Simulation summary

Fm-3m NaCl(100) on P-3m1 CaZn2P2(10-11) by r2SCAN+rVV10 => work of separation 0.484 J/m², shortest distance across 2.83 Å, interface dipole -0.609 eV
Au₂CuPd₂ (space group C2/m, No. 12) by r²SCAN => resistivity times mean free path along worst axis 13.2 ×10⁻¹⁶ Ω m²
Mn₃Ta₂Ti (space group P4/mmm, No. 123) by r²SCAN => unscreened plasma energy of free electrons 4.90 eV, least unscreened plasma energy over polarisations 4.70 eV, lowest plasmon 21.77 eV, sunlight absorbed by an opaque piece 44 %, daylight through a 10 nm film 12 %, width of hyperbolic range 0.00 eV
C₈H₇NO₂S (space group P2₁/c, No. 14) by r2SCAN+rVV10 => energy above hull 331 meV/atom, cohesive energy 4.92 eV/atom, density 1.51 g/cm³
IrRu₃ (space group P6₃/mmc, No. 194) by GGA-PBEsol => formation energy -0.06 eV/atom
H₂O₃PRb (space group P2₁/c, No. 14), (100) slab, H termination above HO, P (out of RbPO), a half-occupied layer of O, RbO (out of RbPO), H and O by r²SCAN => outer atoms move out from slab middle (H) -0.11 Å
RbAgCdSe2 (space group Cmme) by r2SCAN+rVV10 => field gradient Vzz (Rb) 0.28 ×10²¹ V/m², field gradient's asymmetry (Rb) 0.81, quadrupole coupling size (Rb) 0.901 MHz, highest NQR line (Rb) 0.497 MHz, field gradient Vzz (Ag) -21.0 ×10²¹ V/m², field gradient's asymmetry (Ag) 0.32
Au₂Ga₂In (space group P2₁/m, No. 11) by r²SCAN => states at the Fermi level 0.28 per eV per atom
W3Se2S4 (space group P-6m2) by r2SCAN+rVV10 => electron density of states mass 1.8 m_e, effective density of conduction states at 300 K 6.3e+19 per cm³, distance to the next conduction band 0.00 eV, hole mass 0.84 m_e, hole density of states mass 1.1 m_e, effective density of valence states at 300 K 3e+19 per cm³
Ca₃SnO (110)/trigonal SiO₂ (101̄1) heterostructure, coincidence cell 2 by r2SCAN+rVV10 with HSE06 band edges => valence offset (film less substrate) 6.06 eV, conduction offset (film less substrate) -1.56 eV
C₁₄H₁₀Cl₂N₄ (space group C2/c, No. 15) by r2SCAN+rVV10 => formation energy 0.04 eV/atom
BeGeNa₂O₄ (space group P2₁/c, No. 14) by r²SCAN => rms displacement at 298 K (Na, a) 0.090 Å, rms displacement at 298 K (Na, b) 0.115 Å, rms displacement at 298 K (Na, c) 0.125 Å, rms displacement at 298 K (Be, a) 0.079 Å, rms displacement at 298 K (Be, b) 0.079 Å, rms displacement at 298 K (Be, c) 0.078 Å
Na3Sc3CrSe8 (space group R-3m) by r²SCAN => field gradient Vzz (Na) -0.40 ×10²¹ V/m², field gradient's asymmetry (Na) 0.14, quadrupole coupling size (Na) 0.997 MHz, highest NQR line (Na) 0.500 MHz, field gradient Vzz (Sc) 0.61 ×10²¹ V/m², field gradient's asymmetry (Sc) 0.47
CaCsF₂H (space group P4/mmm, No. 123), Sr substituting for Cs, on 1 of 8 sublattice sites by LDA (remark: doubtful) => net spin moment of the cell 0.000 μB, largest spin moment on one atom 0.000 μB
Cl₆Cu₂Sb (space group C2, No. 5) by r2SCAN+U+rVV10 => mean Bader basin volume (Cu) 13.9 Å³, mean Bader basin volume (Sb) 19.6 Å³, mean Bader basin volume (Cl) 28.9 Å³
Bi₂Cs₃Pb (space group Ibam, No. 72) by r2SCAN+rVV10 => absorption of a small sphere in water (400 to 700 nm) 16 μm²/μm³, absorption of a small sphere in water (700 to 1350 nm) 5.3 μm²/μm³
Ga₅HO₈ (space group P6₃mc, No. 186), evaluated at temperature T = 300 K by r²SCAN => median free path (heat carriers) 41 nm, median speed (heat carriers) 3.9 km/s, median lifetime (heat carriers) 8.5 ps
CdS (space group R3m, No. 160) by r2SCAN+rVV10 and r2SCAN (remark: signs depend on the cell's orientation) => piezoelectric stress coefficient (e15) -0.21 C/m², piezoelectric stress coefficient (e22) 0.10 C/m², piezoelectric stress coefficient (e31) -0.25 C/m², piezoelectric stress coefficient (e33) 0.46 C/m²
CaLi₂O₄Ti (space group I4̄2m, No. 121) by PBEsol+DMFT => largest lasting moment of a d shell in the paramagnet 0.000 μB, largest instantaneous moment of a d shell 1.216 μB
As₃Cr₂Y (space group P6₃/mcm, No. 193) by r2SCAN+rVV10 => formation energy -0.71 eV/atom
Co₆NbTa₆ (space group R3̄m, No. 166) by r²SCAN => nearest neighbours (Co–Co) 2.41 Å, nearest neighbours (Nb–Co) 2.52 Å, nearest neighbours (Ta–Ta) 2.61 Å, nearest neighbours (Ta–Co) 2.67 Å
Cu₂HfS₃ (space group P2₁/m, No. 11) by r2SCAN with spin–orbit coupling (remark: The undoped crystal's own electrons and holes change the coefficient by 10 μV/K or more up to 10¹⁸ per cm³ at 600 K and up to 10¹⁹ at 900 K, and the second set's often at heavier doping and lower temperature too. Those values hang on the gap, and on giving electrons and holes the same relaxation time. r2SCAN usually makes a gap too narrow) => undoped conductivity over relaxation time (600 K) 0.0088 ×10¹⁸ per Ω m s, undoped conductivity over relaxation time (900 K) 0.14 ×10¹⁸ per Ω m s
Li₁₄O₁₄Rb₂Sn₃ (space group Immm, No. 71) by r²SCAN => electron effective mass 0.54 m_e
BaMn₂Sb₂ (space group I4/mmm, No. 139) by RPBE => spin moment of Mn 3.87 μB [experiment: ordered moment = 3.83 μB (tetragonal ThCr2Si2-type, single crystal, for Mn, 6 K, single-crystal neutron diffraction)]
Bi₂MgO₄ (space group C2/m, No. 12), Mg vacancy, growth conditions most conducive to defect formation by r2SCAN with HSE06 band edges => formation energy with Fermi level in mid gap 1.12 eV
P63/mmc Ti3Al(10-10) on C2/c SrSiO3(11-1) by r2SCAN+rVV10 (remark: this method failed a lab check: work of separation) => work of separation 1.29 J/m²
BeO (0001)A with a ZrRh₃ (111) overlayer by r2SCAN+rVV10 with HSE06 band edges (remark: this method failed a lab check: a barrier's change between two metals on one substrate) => electron barrier 5.45 eV, hole barrier 4.15 eV
CHfN₃Zr₃ (space group Amm2, No. 38) by r²SCAN => volume 12.2 Å³/atom
C₂InSY₄ (space group P6̄m2, No. 187) by r²SCAN => formation energy -1.02 eV/atom
CaCu₆La₄S₁₀ (space group P1̄, No. 2) by r²SCAN => electron mass (at 15° from [1−11]) 0.98 m_e, electron mass (at 25° from the normal to the ac plane) 1.5 m_e, electron mass (at 16° from [10−1]) 2.8 m_e
GaPS₂SeTe (space group P1, No. 1) by SCAN => electron effective mass 0.83 m_e
Co (space group Pm3̄n, No. 223) by EAM (force field) => volume 11.8 Å³/atom [experiment: Co (Fm-3m): volume = 11.13 Å³/atom (291 K, diffraction)]